DFT results

| Compound | Symmetry | System | measured | Theory | Remark | Result |
|---|---|---|---|---|---|---|
| V3IrRh2 | C2/m | - | - | hybrid DFT (HSE06) | - | lowest optical phonon at the zone centre (negative if imaginary) -124.7 cm⁻¹ |
| high-temperature cubic SnNi3 | - | - | volume = 13.37 Å³/atom (diffraction) | optB88-vdW | - | volume 13 Å³/atom |
| NiTa2O6 | P42/mnm | Mn substituting for Ta, 1 in 8 | - | DFT (r2SCAN) | - | substitution energy 5.7 eV |
| Sn3Zn8Ca3 | Immm, No. 71 | - | - | DFT (r2SCAN) | - | mean Bader charge (Ca) 1.37 e; mean Bader charge (Zn) -0.33 e; mean Bader charge (Sn) -0.50 e |
| Mo3S3Br | R-3, No. 148 | - | - | DFT (r2SCAN) | - | net magnetic moment 0.0 μB/atom |
| MgHgS2 | I41/amd | - | - | PET-OMAD-S (machine-learned potential) | - | shear modulus (Hill average) 34.19 GPa; Young's modulus (Hill average) 88.55 GPa; elastic constant C11 149.2 GPa; elastic constant C12 54.76 GPa; elastic constant C13 44.47 GPa; elastic constant C33 87.76 GPa |
| Sb4Te3Se3 | Cm, No. 8 | - | - | r²SCAN+rVV10 | - | density 6.11 g/cm³; energy above competing phases 3 meV/atom; cohesive energy 2.89 eV/atom |
| NbHfS4 | P2/m, No. 10 | - | - | HSE06+D3(BJ) | - | computed band gap 0.0 eV |
| thorium oxyselenide | P4/nmm, No. 129 | oxygen self-interstitial, in the growth that favours it most | - | r²SCAN with HSE06 band edges | further charges may be stable | formation energy with Fermi level at valence band top (charge 0) 2.24 eV; formation energy with Fermi level at valence band top (charge -1) 4.17 eV; formation energy with Fermi level at valence band top (charge -2) 5.41 eV |
| TiNa2O3 | C2/c, No. 15 | - | - | DFT (r2SCAN) | - | bulk over shear modulus 2.15; longitudinal sound speed 6.49 km/s; transverse sound speed 3.48 km/s; mean sound speed 3.89 km/s; Debye temperature 489 K; minimum lattice thermal conductivity 1.3 W/(m K) |
| Cd3ZnSe4 | Amm2 | - | - | DFT (r2SCAN) | - | lowest optical phonon at the zone centre (negative if imaginary) 34.07 cm⁻¹ |
| In2SrGeO6 | Cmmm, No. 65 | - | - | DFT (r2SCAN) | - | computed band gap 1.1 eV |